Computed values

| Compound | Space group | Case | Theory | Remark | Computed min. direct gap [eV] | experiment |
|---|---|---|---|---|---|---|
| diamond (C) | - | under uniaxial strain of +1.6% in the [001] direction, other dimensions fixed | PBE+D2 | - | 5.414 | unstrained C (diamond, Fd-3m): smallest direct gap 7.3 eV |
| antifluorite Rb2Se | - | +2.4% biaxial strain in (001), no Poisson relaxation | GW (G0W0@PBE) | - | 3.442 | - |
| marcasite-type OsP2 | Pnnm | - | DFT (r2SCAN) | - | 1.190 | - |
| S | P3_221 | - | PBE+D3(BJ) | - | 2.042 | - |
| Ti2AuLaO6 | P4/mmm | - | HSE03 | - | 2.919 | - |
| GaIn2P2As (010) | Imm2 | 6.1 Å thick layer | DFT (PBEsol) | - | 0.814 | - |
| NaPF6 | Fm-3m | +3% isotropic strain within the (001) plane | HSE06@PBE | - | 9.616 | - |
| NaCl-type CaSe | - | under uniaxial strain of +3% in the [001] direction, other dimensions fixed | GW (G0W0@PBE) | - | 4.613 | unstrained CaSe (NaCl structure, Fm-3m): smallest direct gap 4.9 eV (2 K, at X) |
| zinc blende GaAs | F-43m | at p = 0.5 GPa | PBE+D3 | - | 0.381 | GaAs (sphalerite, F-43m) at ambient pressure: band gap 1.42 eV (298 K) |
| HgBeS2 | R3m | - | GW (G0W0@PBE) | - | 1.686 | - |
| BAsO4 | I-4 | at the lattice parameters of BPO4 | HSE06@PBE | - | 6.772 | - |
| zinc-blende BP | F-43m | +1.5% uniaxial strain along [111] | GW (G0W0@PBE) | - | 4.068 | BP (F-43m): smallest direct gap 4.25 eV (film, photo- and electroreflectance) |
| rhombohedral NaN3 | - | - | DFT (r2SCAN) | - | 4.879 | - |
| magnesite (MgCO3) | - | - | PBE+D3 | - | 5.672 | - |
| Bi3Sb3Se2STe6 | - | ultrathin sheet, uniaxial ΔL/L0 = +3% along the in-plane direction orthogonal to a shortest lattice vector | DFT (PBE) | - | 0.994 | - |
| K3AuO | Pm-3m | -1.5% biaxial strain in the (001) plane, other dimensions held | PBEsol+D3 | - | 0.365 | - |
| wurtzite AlN | P63mc | -0.75% uniaxial strain along [11-20] | HSE06@PBE | - | 5.583 | unstrained AlN (adamantine, P63mc): band gap 6.2 eV (300 K) |
| BiSbTe3 | - | sheet | GLLB-SC | - | 1.676 | - |
| cubic perovskite TaKO3 | - | - | HSE06@PBE | - | 4.518 | smallest direct gap 4.35 eV (single crystal, spectroscopic ellipsometry) |
| AlBP2 | R3m | -0.5% isotropic strain within the (11-20) plane | PBE0@PBE | - | 2.999 | - |
| ZnKP | P6_3/mmc | - | DFT (LDA) | - | 0.751 | - |
| matlockite-type BaFBr | - | - | hybrid DFT (HSE06) | - | 6.041 | band gap 8.3 eV (excitation spectrum threshold) |
| TcKSe4 | I4_1/a | - | B3LYP | doubtful | 0.991 | - |
| Nb2Sn2PtS10 | Cm | [001]–[010] shear strain: +4.5% | PBE0@PBE | doubtful: the cells may differ in a second way, such as a distortion that only some of them made, so their differences needn't come from the stated change | 1.163 | - |